Lattice constant c, by material and method

### Na2Gd2Ti3O10 (I4/mmm)
| source | value | notes |
|---|---|---|
| PBE+U | 28.67 Å | calculated |
| lab | 28.278 Å | powder XRD |

### SeO3 (P-421c)
| source | value | notes |
|---|---|---|
| r2SCAN+D3(BJ) | 5.073 Å | calculated |
| lab | 5.28 Å | diffraction |

### NaSn5 (P-421m)
| source | value | notes |
|---|---|---|
| PBEsol | 8.718 Å | calculated |
| r2SCAN | 8.895 Å | calculated |
| lab | 8.794 Å | - |

### Ca3Cu2O4Br2 (I4/mmm)
| source | value | notes |
|---|---|---|
| r2SCAN+D3(BJ) | 23.39 Å | calculated |
| lab | 23.62 Å | powder X-ray diffraction |

### ZrSiSe (P4/nmm)
| source | value | notes |
|---|---|---|
| r2SCAN | 8.471 Å | calculated |
| PBE | 8.667 Å | calculated |
| PBEsol | 8.345 Å | calculated |
| PBE+D3(BJ) | 8.361 Å | calculated |
| lab | 8.36 Å | tetragonal |
| lab | 8.365 Å | tetragonal |

### LaAlGe (I41md)
| source | value | notes |
|---|---|---|
| LDA | 14.61 Å | calculated |
| PBEsol | 14.74 Å | calculated |
| PBE | 14.86 Å | calculated |
| r2SCAN | 14.76 Å | calculated |
| lab | 14.828 Å | diffraction |
| lab | 14.821 Å | tetragonal, ordered alpha-ThSi2 derivative, single crystal, 300 K, powder XRD |
| lab | 14.81 Å | LaPtSi-type tetragonal, single crystal, 250 K, single-crystal x-ray diffraction |

### NaMnCl3 (R-3)
| source | value | notes |
|---|---|---|
| HSE06 | 18.74 Å | calculated |
| PBEsol | 18.5 Å | calculated |
| r2SCAN | 18.59 Å | calculated |
| lab | 18.627 Å | ilmenite type, single crystal, single-crystal X-ray diffraction |

### CsLaS2 (R-3m)
| source | value | notes |
|---|---|---|
| r2SCAN | 24.25 Å | calculated |
| HSE06 | 24.16 Å | calculated |
| PBE | 24.2 Å | calculated |
| PBEsol | 23.78 Å | calculated |
| lab | 24.088 Å | - |

### GdBN2 (R-3c)
| source | value | notes |
|---|---|---|
| PBE+U | 6.799 Å | calculated |
| lab | 6.736 Å | rhombohedral, X-ray diffraction |

### Li4NpO5 (I4/m)
| source | value | notes |
|---|---|---|
| PBEsol | 4.391 Å | calculated |
| lab | 4.42 Å | 298 K, powder neutron diffraction |

### YAgSb2 (P4/nmm)
| source | value | notes |
|---|---|---|
| PBEsol | 10.29 Å | calculated |
| lab | 10.48 Å | polycrystal, quoted from Sologub et al. |

### α-Li3Sb
| source | value | notes |
|---|---|---|
| PBEsol | 8.258 Å | calculated |
| HSE06 | 8.29 Å | calculated |
| r2SCAN | 8.32 Å | calculated |
| PBE | 8.325 Å | calculated |
| lab | 8.326 Å | hexagonal Na3As (D0_18) type, high-temperature modification |
| lab | 8.31 Å | Na3As type |

### Ho2Ni2Sn (P4/mbm)
| source | value | notes |
|---|---|---|
| PBE | 3.633 Å | calculated |
| lab | 3.667 Å | X-ray diffraction |

### β-ZrNI
| source | value | notes |
|---|---|---|
| PBE+D3(BJ) | 31.21 Å | calculated |
| r2SCAN+D3(BJ) | 31.51 Å | calculated |
| lab | 31.381 Å | single crystal, single-crystal X-ray diffraction |

### hexagonal CrSi2
| source | value | notes |
|---|---|---|
| HSE06 | 6.276 Å | calculated |
| r2SCAN | 6.316 Å | calculated |
| PBE0 | 6.276 Å | calculated |
| PBE | 6.361 Å | calculated |
| LDA | 6.27 Å | calculated |
| lab | 6.363 Å | C40 type, 298 K |
| lab | 6.371 Å | hexagonal |

### Ba2PdO2F2 (I4/mmm)
| source | value | notes |
|---|---|---|
| r2SCAN | 14.02 Å | calculated |
| lab | 14.046 Å | powder X-ray diffraction |
| lab | 14.046 Å | diffraction |